r2SCAN+rVV10 run on As2Cl9KRb2 (P321) finished: gap slope with pressure = -169 meV/GPa, calculated gap slope with log volume = 3.06 eV, calculated least direct gap slope with log volume = 3.06 eV, hydrostatic bulk modulus = 18.2 GPa
r2SCAN+U run on FeLa2LiO6 (R-3) finished: volume = 11.3 Å³ per atom
r²SCAN run on La2Pd5Cu2In (P4/mbm) finished: unscreened plasma energy of free electrons = 2.90 eV, least unscreened plasma energy over polarisations = 2.68 eV, lowest plasmon = 9.31 eV, plasmonic quality −ε1/ε2 at 633 nm = 0.03, sunlight absorbed by an opaque piece = 44 %, daylight through a 10 nm film = 23 %
r2SCAN+DMFT at 600 K with J = 0.95 eV and a fixed double counting run on B4Mn3Mo3 (Amm2), j: 0.95, double counting: fixed, bands: r2scan, kelvin: 600 finished: magnetic ions' share of the states at the poorer edge of the gap by DMFT, taken as 0 if there is no gap or a wide band sets it = 0.00 %
r2SCAN+rVV10 run on Ni(H2PO2)2·6H2O (C2/c) finished: energy above hull = 49 meV/atom, cohesive energy = 3.79 eV/atom, density = 1.99 g/cm³ [measured: Ni(H2PO2)2(H2O)6 (cubic): density 1.82 g/cm³]
r2SCAN+rVV10 run on calcium dialuminate (100)/barium germanate (001) finished: work of separation = 1.12 J/m², shortest distance across = 1.82 Å, interface dipole = 1.09 eV
r2SCAN+rVV10 run on GaNa2P2Rb (Ibam) finished: nearest neighbours (Ga–P) = 2.43 Å, nearest neighbours (Na–P) = 2.77 Å, nearest neighbours (Rb–Rb) = 3.32 Å
GGA-PBEsol run on Pb2Sn2Se2TeS (Cm), -0.8% uniaxial strain along [010] (remark: doubtful: this method may have relaxed the cell to another structure than the given one; without LO-TO splitting) finished: top optical phonon = 170 cm⁻¹
r²SCAN run on CuMgSr (P-62m) finished: mean Bader charge (Sr) = 1.24 e, mean Bader charge (Mg) = 0.89 e, mean Bader charge (Cu) = -2.13 e
r²SCAN run on CsLiSeTe (P3m1) finished: mean electron mass = 0.40 electron masses
r²SCAN run on L21 GaHfNi2 finished: volume = 13.7 Å³ per atom [measured: volume 13.81 Å³/atom (diffraction)]
r²SCAN run on O9Sb3Y (P21/m), calculated at 300 K finished: frequency below which heat is carried in 100 nm grains (50%) = 94 cm-1, frequency below which heat is carried in 100 nm grains (90%) = 216 cm-1
r²SCAN run on Zn2SnGeN4 (Pmn21) (remark: signs depend on the cell's orientation) finished: ions' part of the Pockels coefficient (r13) = -0.69 pm/V, ions' part of the Pockels coefficient (r23) = -0.71 pm/V, ions' part of the Pockels coefficient (r33) = 0.71 pm/V, ions' part of the Pockels coefficient (r51) = -0.26 pm/V, ions' part of the Pockels coefficient (r42) = -0.32 pm/V
r2SCAN with HSE06 band edges run on Ag2O9Ti4 (C2/m), Ag-site Sr, 4i, frac. coords. 0.06 0 0.16, atomic μ fixed by the host's decomposition phases (remark: further charges may be stable) finished: formation energy with Fermi level at valence band top (charge +1) = -1.04 eV, formation energy with Fermi level at valence band top (charge 0) = 1.70 eV
r2SCAN+rVV10 run on BiI6Li2Rb (R-3) finished: field gradient's asymmetry (Bi) = 0.00, quadrupole coupling size (Bi) = 9.75 MHz, highest NQR line (Bi) = 1.63 MHz, field gradient Vzz (I) = 31.2 ×10²¹ V/m², field gradient's asymmetry (I) = 0.09, quadrupole coupling size (I) = 520 MHz
r²SCAN run on BaZn2Ga (R-3m) finished: field gradient Vzz (Ba) = -7.94 ×10²¹ V/m², field gradient's asymmetry (Ba) = 0.00, quadrupole coupling size (Ba) = 45.3 MHz, highest NQR line (Ba) = 22.7 MHz, field gradient Vzz (Zn) = 4.75 ×10²¹ V/m², field gradient's asymmetry (Zn) = 0.00
r2SCAN+rVV10 run on Ni3Ge (100)/Hf2N2S (01-11) (remark: this method failed a lab check: work of separation) finished: work of separation = 2.72 J/m²
r²SCAN run on MgPdSr4 (C2/c) finished: volume = 39.6 Å³ per atom
r²SCAN run on AgCaMg2 (Cmcm) finished: unscreened plasma energy of free electrons = 5.02 eV, least unscreened plasma energy over polarisations = 4.09 eV, lowest plasmon = 9.10 eV, plasmonic quality −ε1/ε2 at 633 nm = 1.0, sunlight absorbed by an opaque piece = 23 %, daylight through a 10 nm film = 30 %
r²SCAN run on KO4Re (I41/a) finished: vibrational free energy (50 K) = 66 meV/atom, vibrational free energy (100 K) = 62 meV/atom, vibrational free energy (200 K) = 46 meV/atom, vibrational free energy (298 K) = 22 meV/atom, vibrational free energy (600 K) = -87 meV/atom, vibrational free energy (1000 K) = -286 meV/atom
r²SCAN run on Au4Ge4La3 (C2/m) finished: nearest neighbours (Ge–Ge) = 2.51 Å, nearest neighbours (Au–Ge) = 2.52 Å, nearest neighbours (La–Au) = 3.26 Å, nearest neighbours (La–Ge) = 3.29 Å
r²SCAN run on Mg14ScZr (P4/mmm) finished: volume = 22.4 Å³ per atom
r2SCAN+rVV10 run on Cl6K2Nb (P4/mnc) finished: volume = 26.3 Å³ per atom
r²SCAN run on Ag3F12KMg4 (Im-3) finished: electron density of states mass = 0.55 m_e, effective density of conduction states at 300 K = 1e+19 per cm³, distance to the next conduction band = 3.16 eV, hole mass = 28 m_e, hole density of states mass = 37 m_e, effective density of valence states at 300 K = 5.7e+21 per cm³
r²SCAN run on CuPd4Sn3Sr2 (P-4m2) finished: unscreened plasma energy of free electrons = 4.85 eV, least unscreened plasma energy over polarisations = 3.68 eV, lowest plasmon = 11.76 eV, plasmonic quality −ε1/ε2 at 633 nm = 0.95, sunlight absorbed by an opaque piece = 34 %, daylight through a 10 nm film = 46 %
r2SCAN with spin–orbit coupling run on Li2BaCd2Ge2 (R-3m), electrons (remark: The undoped crystal's own electrons and holes change the coefficient by 10 μV/K or more up to 10²¹ per cm³ at 300 K, up to 10²¹ at 600 K and up to 10²¹ at 900 K, and the second set's often at heavier doping and lower temperature too. Those values hang on the overlap, and on giving electrons and holes the same relaxation time. r2SCAN can close a real gap. HSE06 gives these bands no gap) finished: highest power factor over relaxation time (600 K) = 3.3 ×10¹⁰ W/(m K² s), highest power factor over relaxation time (900 K) = 3.8 ×10¹⁰ W/(m K² s)
r²SCAN run on FeNi12Sn3 (P4/mmm) finished: log moment slope with log volume = 0.61, hydrostatic bulk modulus = 190 GPa
r2SCAN+U run on La2NiO6Tl (P21/c) finished: effective density of valence states at 300 K = 2.4e+19 per cm³, distance to the next valence band of its spin = 0.65 eV, distance to the valence top of the other spin = 0.72 eV
r²SCAN run on Ga3InPd4Y2 (P-4m2) finished: mean Bader basin volume (Y) = 16.2 Å³, mean Bader basin volume (Pd) = 22.0 Å³, mean Bader basin volume (In) = 19.5 Å³, mean Bader basin volume (Ga) = 16.5 Å³
r²SCAN run on CoPt3 (I4/mmm) finished: calculated band gap = 0.00 eV
r2SCAN+rVV10 run on F2OSb4Sr8 (I4/mmm) finished: energy above hull = 17 meV/atom, cohesive energy = 4.22 eV/atom, density = 4.79 g/cm³, formation energy with spin-orbit coupling = -2.131 eV/atom
r2SCAN+rVV10 with HSE06 band edges run on R-3m Sb(0001) on Fd-3m Si(111) (remark: this method failed a lab check: a barrier's change between two metals on one substrate) finished: electron barrier = 0.632 eV, hole barrier = 0.484 eV [measured: Sb on Si: Schottky barrier for electrons 0.3 eV (100 to 200 K, n-type, polycrystalline contact, (111) and (100) faces, C-V), Schottky barrier for holes 0.6 eV (single crystal, (111) face, p-type Si, Sb thickness in monolayer regime, synchrotron core-level spectroscopy)]